First-principles data

Calculations on Sc2FeGeC (P4/mmm, no. 123) with DFT (r2SCAN) yield a hull distance of 28 meV/atom, an atomisation energy per atom of 5.44 eV atom⁻¹, a density of states at the Fermi level of 0.30 per eV per atom, a bare Sommerfeld coefficient of 3.50 mJ/(mol K²) and a mass density of 4.95 g/cc.

Calculations on vanadium sesquisulfide (V2S3) (P-1, no. 2) with DFT (r2SCAN) yield a hull distance of 19 meV/atom, an atomisation energy per atom of 4.86 eV atom⁻¹, a density of states at the Fermi level of 0.21 per eV per atom, a bare Sommerfeld coefficient of 2.45 mJ/(mol K²) and a mass density of 3.82 g/cc. Experimentally, V2S3 (phase not stated) has a density of 4.7 g/cm³ (specific gravity).

Calculations on PdPtCu14 (Amm2, no. 38) with DFT (r2SCAN) yield a hull distance of 33 meV/atom, an atomisation energy per atom of 4.06 eV atom⁻¹, a density of states at the Fermi level of 0.31 per eV per atom, a bare Sommerfeld coefficient of 11.7 mJ/(mol K²), a mass density of 10.28 g/cc and a formation enthalpy with spin-orbit coupling of -0.034 eV atom⁻¹.

With DFT (r2SCAN), we obtain for Ni6PdPt (P4/mmm, no. 123) a hull distance of 21 meV/atom, an atomisation energy per atom of 4.74 eV atom⁻¹, a density of states at the Fermi level of 1.24 per eV per atom, a bare Sommerfeld coefficient of 23.44 mJ/(mol K²), a mass density of 11.49 g/cc and a formation enthalpy with spin-orbit coupling of -0.026 eV atom⁻¹.

Calculations on La2Ni4AsP3 (P-4m2) with DFT (r2SCAN) yield a hull distance of 63 meV/atom, an atomisation energy per atom of 4.96 eV atom⁻¹, a density of states at the Fermi level of 0.38 per eV per atom, a bare Sommerfeld coefficient of 9.0 mJ/(mol K²) and a mass density of 7.15 g/cc.

With DFT (r2SCAN), we obtain for Sc6Ga2Al (P-62m, no. 189) a hull distance of 46 meV/atom, an atomisation energy per atom of 4.16 eV atom⁻¹, a density of states at the Fermi level of 0.51 per eV per atom, a bare Sommerfeld coefficient of 10.89 mJ/(mol K²) and a mass density of 3.78 g/cc.

With DFT (r2SCAN), we obtain for Sr2MgAu3Ga4 (P-4m2, no. 115) a hull distance of 58 meV/atom, an atomisation energy per atom of 3.28 eV atom⁻¹, a density of states at the Fermi level of 0.47 per eV per atom, a bare Sommerfeld coefficient of 11.0 mJ/(mol K²), a mass density of 8.19 g/cc and a formation enthalpy with spin-orbit coupling of -0.602 eV atom⁻¹.

With DFT (r2SCAN), we obtain for Fe3RhPt2 (P4/mmm, no. 123) a hull distance of 31 meV/atom, an atomisation energy per atom of 5.41 eV atom⁻¹, a density of states at the Fermi level of 0.55 per eV per atom, a bare Sommerfeld coefficient of 7.74 mJ/(mol K²), a mass density of 13.38 g/cc and a formation enthalpy with spin-orbit coupling of -0.264 eV atom⁻¹.

With DFT (r2SCAN), we obtain for TiMoB4 (Immm, no. 71) a hull distance of 42 meV/atom, an atomisation energy per atom of 6.59 eV atom⁻¹, a density of states at the Fermi level of 0.30 per eV per atom, a bare Sommerfeld coefficient of 4.20 mJ/(mol K²) and a mass density of 6.04 g/cc.

Calculations on YScPd6 (P4/mmm, no. 123) with DFT (r2SCAN) yield a hull distance of 4 meV/atom, an atomisation energy per atom of 4.96 eV atom⁻¹, a density of states at the Fermi level of 0.47 per eV per atom, a bare Sommerfeld coefficient of 8.88 mJ/(mol K²) and a mass density of 9.76 g/cc.

Calculations on Au6GaSb2 (C2/m) with DFT (r2SCAN) yield a hull distance of 88 meV/atom, an atomisation energy per atom of 3.15 eV atom⁻¹, a density of states at the Fermi level of 0.35 per eV per atom, a bare Sommerfeld coefficient of 7.38 mJ/(mol K²), a mass density of 12.62 g/cc and a formation enthalpy with spin-orbit coupling of 0.015 eV atom⁻¹.

Calculations on Cs2Cu3ZnF12 (R-3m) with DFT (r2SCAN) yield a hull distance of 0.0 meV/atom, an atomisation energy per atom of 3.65 eV atom⁻¹, a density of states at the Fermi level of 0.24 per eV per atom, a bare Sommerfeld coefficient of 10.1 mJ/(mol K²) and a mass density of 4.65 g/cc.

With r2SCAN+U+rVV10, we obtain for CsTl2MnI8 (P2/m) a hull distance of 80 meV/atom, a density of states at the Fermi level of 0.34 per eV per atom, a bare Sommerfeld coefficient of 9.7 mJ/(mol K²), a mass density of 5.89 g/cc and a formation enthalpy with spin-orbit coupling of -0.673 eV atom⁻¹.

With DFT (r2SCAN), we obtain for V2CrRh5 (Pbam, no. 55) a hull distance of 23 meV/atom, an atomisation energy per atom of 5.35 eV atom⁻¹, a density of states at the Fermi level of 0.53 per eV per atom, a bare Sommerfeld coefficient of 10.00 mJ/(mol K²) and a mass density of 10.29 g/cc.

With DFT (r2SCAN), we obtain for LaIr6Ge6 (P6/mmm, no. 191) a hull distance of 203 meV/atom, an atomisation energy per atom of 5.72 eV atom⁻¹, a density of states at the Fermi level of 0.24 per eV per atom, a bare Sommerfeld coefficient of 7.4 mJ/(mol K²), a mass density of 13.47 g/cc and a formation enthalpy with spin-orbit coupling of -0.310 eV atom⁻¹.

With DFT (r2SCAN), we obtain for Ca3Ni2P3 (Cmcm, no. 63) a hull distance of 98 meV/atom, an atomisation energy per atom of 4.22 eV atom⁻¹, a density of states at the Fermi level of 0.45 per eV per atom, a bare Sommerfeld coefficient of 8.40 mJ/(mol K²) and a mass density of 3.77 g/cc.

Calculations on SrRu4Bi12 (Im-3, no. 204) with r2SCAN+rVV10 yield a hull distance of 56 meV/atom, an atomisation energy per atom of 3.56 eV atom⁻¹, a density of states at the Fermi level of 0.76 per eV per atom, a bare Sommerfeld coefficient of 30.4 mJ/(mol K²), a mass density of 10.94 g/cc and a formation enthalpy with spin-orbit coupling of -0.032 eV atom⁻¹.

With r2SCAN+rVV10, we obtain for Cs3Np3SnS8 (R-3m, no. 166) a hull distance of 52 meV/atom, an atomisation energy per atom of 4.65 eV atom⁻¹, a density of states at the Fermi level of 0.32 per eV per atom, a bare Sommerfeld coefficient of 11.2 mJ/(mol K²), a mass density of 5.27 g/cc and a formation enthalpy with spin-orbit coupling of -1.611 eV atom⁻¹.

Calculations on ordered Sn2Sb0.5As2.5 (I4/mmm, no. 139) with DFT (r2SCAN) yield a hull distance of 43 meV/atom, an atomisation energy per atom of 3.01 eV atom⁻¹, a density of states at the Fermi level of 0.35 per eV per atom, a bare Sommerfeld coefficient of 4.10 mJ/(mol K²), a mass density of 6.74 g/cc and a formation enthalpy with spin-orbit coupling of -0.014 eV atom⁻¹.

With DFT (r2SCAN), we obtain for LaFeC (C2/m) a hull distance of 87 meV/atom, an atomisation energy per atom of 5.51 eV atom⁻¹, a density of states at the Fermi level of 0.57 per eV per atom, a bare Sommerfeld coefficient of 4.05 mJ/(mol K²) and a mass density of 6.50 g/cc.

With DFT (r2SCAN), we obtain for AgAu2Zn2 (C2/m, no. 12) a hull distance of 26 meV/atom, an atomisation energy per atom of 2.70 eV atom⁻¹, a density of states at the Fermi level of 0.23 per eV per atom, a bare Sommerfeld coefficient of 2.70 mJ/(mol K²), a mass density of 13.11 g/cc and a formation enthalpy with spin-orbit coupling of -0.176 eV atom⁻¹.

Calculations on ScHf2Co (Cmcm) with DFT (r2SCAN) yield a hull distance of 124 meV/atom, an atomisation energy per atom of 5.45 eV atom⁻¹, a density of states at the Fermi level of 0.98 per eV per atom, a bare Sommerfeld coefficient of 9.28 mJ/(mol K²), a mass density of 9.77 g/cc and a formation enthalpy with spin-orbit coupling of -0.093 eV atom⁻¹.

With DFT (r2SCAN), we obtain for BaAlSi (P63/mmc) a hull distance of 0.0 meV/atom, an atomisation energy per atom of 3.90 eV atom⁻¹, a density of states at the Fermi level of 0.46 per eV per atom, a bare Sommerfeld coefficient of 3.27 mJ/(mol K²) and a mass density of 3.82 g/cc.

With DFT (r2SCAN), we obtain for D022 MoNi3 a hull distance of 28 meV/atom, an atomisation energy per atom of 4.92 eV atom⁻¹, a density of states at the Fermi level of 0.75 per eV per atom, a bare Sommerfeld coefficient of 7.12 mJ/(mol K²) and a mass density of 9.77 g/cc.

Calculations on AgAm2Cl8 (C2/m, no. 12) with r2SCAN+rVV10 yield a hull distance of 28 meV/atom, an atomisation energy per atom of 3.59 eV atom⁻¹, a density of states at the Fermi level of 0.40 per eV per atom, a bare Sommerfeld coefficient of 10.4 mJ/(mol K²), a mass density of 5.60 g/cc and a formation enthalpy with spin-orbit coupling of -1.902 eV atom⁻¹.

With DFT (r2SCAN), we obtain for FePd9Cu2 (P4/mmm, no. 123) a hull distance of 25 meV/atom, an atomisation energy per atom of 4.20 eV atom⁻¹, a density of states at the Fermi level of 0.91 per eV per atom, a bare Sommerfeld coefficient of 25.7 mJ/(mol K²) and a mass density of 11.09 g/cc.

With DFT (r2SCAN), we obtain for Hf3ZrFe4 (P4/mmm) a hull distance of 95 meV/atom, an atomisation energy per atom of 5.53 eV atom⁻¹, a density of states at the Fermi level of 0.33 per eV per atom, a bare Sommerfeld coefficient of 6.16 mJ/(mol K²), a mass density of 11.34 g/cc and a formation enthalpy with spin-orbit coupling of -0.113 eV atom⁻¹.

Calculations on Ce2S5 (P4_2/nmc, no. 137) with DFT (r2SCAN) yield a hull distance of 43 meV/atom, an atomisation energy per atom of 4.98 eV atom⁻¹, a density of states at the Fermi level of 0.86 per eV per atom, a bare Sommerfeld coefficient of 14.28 mJ/(mol K²) and a mass density of 5.08 g/cc.

Calculations on La2IrSi2 (C2/m, no. 12) with DFT (r2SCAN) yield a hull distance of 48 meV/atom, an atomisation energy per atom of 5.80 eV atom⁻¹, a density of states at the Fermi level of 0.75 per eV per atom, a bare Sommerfeld coefficient of 8.85 mJ/(mol K²), a mass density of 7.47 g/cc and a formation enthalpy with spin-orbit coupling of -0.935 eV atom⁻¹.

With DFT (r2SCAN), we obtain for Ti3V3Ir2 (Pmm2, no. 25) a hull distance of 61 meV/atom, an atomisation energy per atom of 5.87 eV atom⁻¹, a density of states at the Fermi level of 0.70 per eV per atom, a bare Sommerfeld coefficient of 13.20 mJ/(mol K²), a mass density of 9.76 g/cc and a formation enthalpy with spin-orbit coupling of -0.586 eV atom⁻¹.

With DFT (r2SCAN), we obtain for CeNi9In2 (P4/mbm, no. 127) a hull distance of 19 meV/atom, an atomisation energy per atom of 4.43 eV atom⁻¹, a density of states at the Fermi level of 0.89 per eV per atom, a bare Sommerfeld coefficient of 25.2 mJ/(mol K²) and a mass density of 9.22 g/cc. Experimentally, it has a Sommerfeld coefficient of 72 mJ/(mol K²) (from the heat capacity, on a polycrystal).

Calculations on TiNb2Au (P4/mmm) with DFT (r2SCAN) yield a hull distance of 100 meV/atom, an atomisation energy per atom of 5.39 eV atom⁻¹, a density of states at the Fermi level of 1.00 per eV per atom, a bare Sommerfeld coefficient of 9.48 mJ/(mol K²), a mass density of 10.34 g/cc and a formation enthalpy with spin-orbit coupling of -0.179 eV atom⁻¹.